formula & symmetry & case & functional & cell volume per atom [Å3/atom] & experiment \\
\hline
GaBaNaS$_{3}$ & Pnma & - & r²SCAN & 25.2 & volume 24.86 Å³/atom (296 K, diffraction) \\
CdSiP$_{2}$ & P-4m2 & - & r²SCAN & 21.2 & - \\
Zn$_{2}$Hg$_{3}$Mg$_{2}$S$_{7}$ & R3m & - & r²SCAN & 23.1 & - \\
LaKS$_{2}$ & R-3m & ε_[1-100] = +1.5%, uniaxial & revTPSS & 29.4 & unstrained LaKS2 (R-3m): volume 28.79 Å³/atom (300 K, diffraction) \\
Sn$_{4}$GeS$_{5}$ & I4 & - & r²SCAN & 24.2 & - \\
HgCd$_{2}$Mg$_{2}$Se$_{5}$ & Imm2 & - & MACE-MPA-0 (machine-learned potential) & 29.1 & - \\
SnNi$_{2}$Mg$_{2}$ & Immm & - & r²SCAN & 16.5 & - \\
Sn$_{2}$YSe$_{4}$ & Cmcm & - & r²SCAN+rVV10 & 26.2 & - \\
PdFe$_{2}$TlBr$_{8}$ & Cm & - & r²SCAN+U+rVV10 & 30.2 & - \\
ilmenite BiNaO$_{3}$ & R-3 & - & HSEsol & 14.0 & volume 14.30 Å³/atom (diffraction) \\
RuCuCaGe$_{2}$ & I-4m2 & - & r²SCAN & 17.6 & - \\
PdCsP$_{2}$O$_{7}$ & C2 & - & r²SCAN & 17.9 & - \\
NpCdCsS$_{3}$ & Cmcm & - & r²SCAN+rVV10 & 29.4 & - \\
CdCaK$_{2}$Sb$_{2}$ & Pmc2$_{1}$ & - & r²SCAN+rVV10 & 31.4 & - \\
MnBi$_{2}$F$_{8}$ & C2/m & - & r²SCAN+U & 12.3 & - \\
AlGa$_{2}$InAs$_{4}$ & Pm & - & PET-OMat-S (machine-learned potential) & 25.2 & - \\